Computed values

* cesium lutetium nickel oxide CsLuNiO3 in Cmcm: r²SCAN+U electron effective mass mn* (density of states) 6.1 m_e, NC (300 K) 3.8e+20 cm^-3, CB1–CB2 separation within the CBM spin channel 0.00 eV, mh 3.9 m_e, hole density-of-states effective mass 4.1 m_e, valence-band effective DOS at 300 K 2e+20 cm^-3
* TlPt(PO4)2 in R-3: r2SCAN meta-GGA volume 13 Å³ per atom
* ScNbO4(010)/CdTe(110) heterojunction: r²SCAN+rVV10 with HSE06 band edges valence band step from the substrate to the film -2.53 eV, conduction band step from the substrate to the film 1.32 eV
* hafnium nickel rhodium boride Hf2Ni2Rh4B in I4/mmm: r2SCAN meta-GGA net magnetic moment μ 0.1 Bohr magnetons per atom
* potassium lithium zinc fluoride K2LiZnF6 in Fm-3m: r2SCAN meta-GGA Curie temperature TC 146 K, mean-field critical temperature 182 K, Curie–Weiss temperature 182 K, magnon bandwidth 127 meV
* BaBO3 in P1, pressure: 4.5 GPa: HISS calculated lowest direct bandgap 6.487 eV
* HfMo2O8 in P-31c, F on O's site, site 12i at 0.05 0.36 0.8: r²SCAN+rVV10 with HSE06 band edges (remark: further charges may be stable) (0/+) level relative to the valence band maximum 3.76 eV, (0/+) level's depth below the conduction band minimum 0.91 eV
* MoO(PO4) in Cc: r²SCAN+U wavenumber shift per unit pressure of the highest-lying mode 3.7 cm-1/GPa, Grüneisen parameter of the highest-frequency mode 0.17, minimum phonon Gruneisen parameter with a low-frequency cutoff of 50 cm-1 -0.74, bulk modulus of elasticity 51 GPa
* brookite titanium dioxide, Al-for-Ti substitution (Al_Ti), in the growth limit that most favours this defect: r²SCAN with HSE06 band edges defect formation energy ΔHD,q (q = -1, EF = EV) 2.44 eV
* LuRe2 in P63/mmc: r2SCAN meta-GGA bandwidth of hyperbolic dispersion 0.00 eV, C* value in CIELAB colour space 6, lightness in CIE L*a*b* colour space 83.1, red–green coordinate a* 1, b* 6, minimum plasma energy over polarizations 3.98 eV
* YbZnSn in P63mc: r2SCAN meta-GGA interband ε2 at 0.5 eV 31, interband ε2 at 0.75 eV 23, interband ε2 at 1 eV 22, interband ε2 at 1.25 eV 16, interband ε2 at 1.5 eV 16, interband ε2 at 2 eV 18
* TiNb3V8 in P3m1: r2SCAN meta-GGA superconducting Tc (mu* = 0.10) 6.2 K, superconducting Tc (mu* = 0.16) 2.9 K
* uranium trisilicide in Pm-3m: HSE06+D3 volume 15 Å³ per atom; vs expt.: volume = 16.44 Å³/atom (diffraction)
* Zr-Pd-Pt compound ZrPdPt2 in Cmcm: r2SCAN meta-GGA ΔEf -1.1 eV atom⁻¹
* Ti-Mo-Co compound Ti4MoCo3 in P4/mmm: r2SCAN meta-GGA CIE L* 78, CIELAB a* 0.00, b* value -2, colour coordinate C* (CIELAB) 2
* rhodium platinum germanide RhPtGe2 in P21/m: r2SCAN meta-GGA average Bader charge of Rh -0.39 e, average Bader charge of Pt -0.69 e, average Bader charge of Ge 0.54 e
* zirconium zinc carbide Zr3ZnC in Cmcm: r2SCAN meta-GGA plasma energy ħω_p 3.1 eV, root-mean-square Fermi velocity 0.33 ×10⁶ m/s, density of states at the Fermi level for both spins 0.63 per eV per atom, λep 0.47, transport e-ph coupling strength (λtr) 0.56, phonon energy at which the cumulative transport electron-phonon coupling reaches half its total 17 meV
* amorphous Ga2O3–Ta2O5 (50 mol% Ga2O3, 50 mol% Ta2O5): r2SCAN meta-GGA (remark: a learned potential made the glass) static dielectric constant 13.668
* silver bismuth platinum sulfide AgBiPtS2 in Cmc21, (131) surface plane: r2SCAN meta-GGA E_surf 0.5 J/m²
* LiAlSiO4·H2O in Pna21: r2SCAN meta-GGA max. phonon frequency 3691 cm-1, highest zone-center longitudinal optical phonon frequency 3691 cm-1, average phonon frequency 730 cm-1, first-moment Debye temperature 1400 K, widest phononic band gap 1967 cm-1, E_ZPE 135.7 meV atom⁻¹
* Sr-Cu-Sn compound SrCu4Sn12 in Im-3: r2SCAN meta-GGA average Bader charge of Sr 1.38 e, average Bader charge of Cu -0.43 e, average Bader charge of Sn 0.03 e
* sodium nickel aluminum oxide Na9Ni7Al12O36 in Amm2: r2SCAN meta-GGA volume 10 Å³ per atom
* AlB2-type MgB2 in P6/mmm, Re substituting for Mg, 1 in 24: rev-vdW-DF2 (remark: doubtful: it includes the strain energy of another functional's geometry) substitutional energy -0.5 eV
* Fe-Co-Ni compound Fe5CoNi in Cm, -3% (100) biaxial strain: r2SCAN meta-GGA calculated VBM–CBM gap 0.0 eV